First-principles data

[r2SCAN+rVV10] KMgAlSb2 (C2/m): band center ε_5p − E_VBM of occupied Sb states = -1.95 eV
[r2SCAN+U] Ca2CuRuO6 (P2_1/c): distance to the convex hull = 29 meV/atom, D_calc = 5.09 g/cm³
[r2SCAN] NaOsAsO6 (C2): electron DOS mass m_de = 14 m₀, electron effective density of states (Nc) at room temperature = 1.3e+21 cm⁻³, CB1–CB2 separation within the CBM spin channel = 0.01 eV, m_h* = 10 m₀, density-of-states mass m_d* for holes = 13 m₀, effective density of states for holes at room temperature = 1.2e+21 cm⁻³
[r2SCAN + SOC] Fe2Ni3 (C2/m): μ₀M_spin = 1.68 T; vs expt.: Fe0.4Ni0.6 (alloy, Fm-3m): saturation moment per atom = 1.5 μB (magnetisation)